## rhombohedral GeTe(11-20) with a Ti5Si3(10-10) overlayer
r²SCAN+rVV10 results
remark: this method failed a lab check: work of separation
work of separation: 2.74 J/m²

## gamma-In4Ag9
r2SCAN results
plasma frequency: 4.54 eV
rms Fermi velocity: 9.24 ×10⁵ m/s
resistivity times mean free path: 23.5 ×10⁻¹⁶ Ω m²

## Fe3AlGe (iron aluminum germanide) (R-3m), (10-11) slab, 16.8 Å film
HSE06 results
density of states within about 0.2 eV of the Fermi level: 0.333 states/eV per atom
spin polarisation near the Fermi level: -9.62 %
largest spin moment on one atom: 2.874 μB

## Ba2HfTiO6 (barium hafnium titanium oxide) (Fm-3m)
r2SCAN results
shear modulus: 112 GPa
Young's modulus: 277 GPa
Poisson ratio: 0.24
density: 7.29 g/cm³
hydrostatic bulk modulus: 176 GPa
universal anisotropy index: 0.00

## La6Zn5Sn (Cmmm)
r2SCAN results
remark: metallic, and in good metals electrons carry most of the heat
bulk over shear modulus: 2.34
longitudinal sound speed: 3.44 km/s
transverse sound speed: 1.80 km/s
mean sound speed: 2.01 km/s
Debye temperature: 198 K
minimum lattice thermal conductivity: 0.43 W/(m K)

## Ag3C2O6 (P-1), at 300 K
r²SCAN+rVV10 results
median speed (heat carriers along the best direction): 1.7 km/s
median lifetime (heat carriers along the best direction): 3.3 ps

## sillenite bismuth silicon oxide, at 300 K
r2SCAN results
cubic forces at classical thermal displacements percent of harmonic: 16
four phonon percent of heat carrying phonons scattering: 36
tunnelling percent of conductivity: 64

## TiNi2Ga intermetallic (P4/mmm)
r²SCAN+rVV10 results
formation energy: -0.43 eV per atom
measured: TiNi2Ga (Fm-3m): formation enthalpy = -170 kJ/mol (298 K, direct reaction calorimetry)

## Mg2TaPd3 (P4/mmm)
r²SCAN+SOC results
density of states within about 0.4 eV of the Fermi level: 0.439 states/eV per atom

## TiSn5O3 (P21)
r2SCAN results
shear modulus: 28 GPa
Young's modulus: 70 GPa

## TaRuIrGa intermetallic (I-4m2)
r2SCAN results
field gradient Vzz (Ta): -4.15 ×10²¹ V/m²
field gradient's asymmetry (Ta): 0.00
quadrupole coupling size (Ta): 318 MHz
highest NQR line (Ta): 68.1 MHz
field gradient Vzz (Ru): 4.03 ×10²¹ V/m²
field gradient's asymmetry (Ru): 0.00

## BaPb2S3 (barium lead sulfide) (Immm)
r²SCANh results
calculated band gap: 2.35 eV

## CrNiPt6 intermetallic (P4/mmm)
r2SCAN results
nearest neighbours (Ni–Pt): 2.73 Å
nearest neighbours (Pt–Pt): 2.73 Å
nearest neighbours (Cr–Pt): 2.74 Å

## LaMg2P2 (lanthanum magnesium phosphide) (P-3m1)
r2SCAN results
wavelength (dip in reflectance): 750 nm
reflectance (dip in reflectance): 15 %

## Rb2CuAuBr6 (rubidium copper gold bromide) (I4/mmm)
r²SCAN+rVV10 results
energy above hull: 0.0 meV/atom
cohesive energy: 2.87 eV/atom
density: 5.01 g/cm³
formation energy with spin-orbit coupling: -1.019 eV/atom

## Li2MgSiS4 (I-42m)
PBEsol results
median energy of the optical transitions: 7.008 eV

## WRb2OF6 (Cm)
r²SCAN+U+rVV10 results
net magnetic moment: 0.00 μB per atom

## Sr3CaMg6Ga2 intermetallic (R3m)
PET-OMat-S (machine-learned potential) results
bulk modulus: 24 GPa

## WCo intermetallic (Pmma)
PBEsol results
volume: 12.7 Å³ per atom

## Cs2USe4 (cesium uranium selenide) (I4/mmm)
HSE06 results
remark: without LO-TO splitting
highest zone-center phonon frequency: 249 cm⁻¹

## MgTiRuIr intermetallic (F-43m), +2% biaxial strain in the (111) plane, other dimensions held
PBEsol results
lowest optical phonon at the zone centre (negative if imaginary): 145.4 cm⁻¹

## Ga2AsP(112) [zincblende (110)]/InGaP2(112) [zincblende (110)], fit 2
r²SCAN+rVV10 results
remark: not checked against measurements
valence offset (film less substrate): 0.15 eV
conduction offset (film less substrate): 0.16 eV

## Zr2TiO6 (zirconium titanium oxide) (P4_2/mnm)
r2SCAN results
bulk modulus: 220 GPa

## TiRh2In intermetallic (P4/mmm)
HSEsol results
density of states within about 0.2 eV of the Fermi level: 0.398 states/eV per atom
mean Fermi velocity: 5.034 10⁵ m/s

## TcBe22 intermetallic (Fd-3m)
r2SCAN results
vibrational free energy (50 K): 92 meV/atom
vibrational free energy (100 K): 92 meV/atom
vibrational free energy (200 K): 89 meV/atom
vibrational free energy (298 K): 81 meV/atom
vibrational free energy (600 K): 26 meV/atom
vibrational free energy (1000 K): -99 meV/atom

## Ca2InAl (Amm2)
r2SCAN results
formation energy: -0.41 eV per atom

## Zr4CoIr intermetallic (I422)
r2SCAN results
mean Bader basin volume (Zr): 17.8 Å³
mean Bader basin volume (Co): 19.7 Å³
mean Bader basin volume (Ir): 26.4 Å³

## MgFeC2O6 (R-3)
r2SCAN results
density: 3.51 g/cm³
energy above competing phases: 12 meV/atom
cohesive energy: 5.69 eV/atom
measured: MgFeC2O6 (pistomesite, R-3c): density = 3.5 g/cm³

## sodium tetratungstate (C2/m)
r2SCAN results
remark: has imaginary modes; without LO-TO splitting
highest zone-center phonon frequency: 973 cm⁻¹

## Rb3DyV2O8 (rubidium dysprosium vanadium oxide) (P-3m1)
r2SCAN results
hole mass (in the ab plane): 3.9 m_e
hole mass (along c): 3.7 m_e

## xenon (P6_3/mmc)
r²SCAN+rVV10 results
volume: 57.3 Å³ per atom

## InAcO2Se (P2_1/m)
r2SCAN results
volume: 23.0 Å³ per atom